Laboratory data

When TaTlCu2S4 (Ama2, 32 atoms per cell, diffraction) is measured, the volume of the conventional unit cell is 738.1 Å³, or 23.07 Å³ per atom.

Researchers measured GdB6 (Pm-3m, Z = 1, powder, X-ray Rietveld refinement) and found that its volume of the conventional unit cell is 69.41 Å³, or 9.92 Å³ per atom.

Researchers measured NiH10C6S4 (P4/n, Z = 4, 293 K, diffraction) and found that its volume of the conventional unit cell is 1034 Å³, or 12.31 Å³ per atom.

Researchers measured YCuS2 (Pnma, 16 atoms per cell, diffraction) and found that its volume of the conventional unit cell is 336.9 Å³, or 21.06 Å³ per atom.

Researchers measured TiRu (Pm-3m, 2 atoms per cell, diffraction) and found that its volume of the conventional unit cell is 28.85 Å³, or 14.42 Å³ per atom.

Researchers measured MnGaPt (P63/mmc, Z = 2, 300 K, neutron powder diffraction) and found that its volume of the conventional unit cell is 90.56 Å³, or 15.09 Å³ per atom.

Researchers measured NpAs2 (P4/nmm, Z = 2, diffraction) and found that its volume of the conventional unit cell is 125.7 Å³, or 20.95 Å³ per atom.

When ErH2 (Fm-3m, Z = 4) is measured, the volume of the conventional unit cell is 134.5 Å³, or 11.20 Å³ per atom.